Simulation summary

Formula, Space group, Case, Theory, Remark, Result, observed
AmOCl, P4/nmm, -, TM, -, largest spin moment on one atom 5.983 μB, -
RaMoF6, R-3m, "(11-20) plane strained biaxially by +2%, remaining dimensions unchanged", PBEsol, -, "largest spin moment on one atom 1.678 μB; energy relative to the unstrained cell 2.783 meV/atom; mean in-plane stress, positive in tension 1.973 GPa", -
MoTlOI4, P1, -, rVV10, "not the ground state; doubtful: the moment doesn't fit the electron count, so bands are partly filled on this k-mesh", largest spin moment on one atom 0.450 μB, -
CuFeO2, P63/mmc, +−+− spin arrangement, r2SCAN, doubtful: it relaxed to a cell whose proportions differ from the given one's by over 8%, largest spin moment on one atom 4.061 μB; energy relative to the parallel start -13.08 meV per Fe atom, "CuFeO2 (R-3m): ordered moment = 4.4 μB (for Fe, by neutron diffraction)"
C8H28F6N2O4V2, P-1, at 1 GPa, r²SCAN+rVV10, -, largest spin moment on one atom 1.034 μB, -
K2MnReF12, R-3m, -, PBEsol, -, largest spin moment on one atom 2.578 μB; energy of mixing from KReF6 and KMnF6 in the R-3m structure -65.34 meV/atom, -
Cd3MnTe4, R3m, -, HSE06, -, largest spin moment on one atom 4.533 μB, -
CoC2N2S2, C2/m, 1.5 GPa, r²SCAN+rVV10, -, largest spin moment on one atom 2.462 μB, "CoC2N2S2 (C2/m) at ambient pressure: ordered moment = 3.018 μB (for Co, 1.5 K, powder neutron diffraction)"
Fe3Te8, R-3, -, HSE06, -, largest spin moment on one atom 2.118 μB, -
LiFeCl6, P-1, -, M08-SO, -, largest spin moment on one atom 3.667 μB, -
Ba2MnO3, P-3m1, -, HSE06, -, largest spin moment on one atom 4.597 μB, -
NpSi2, C2/c, "(001) biaxial strain, ε = +3%", PBEsol, doubtful: the result may have an error that comes from the set-up or the analysis, largest spin moment on one atom 3.426 μB, -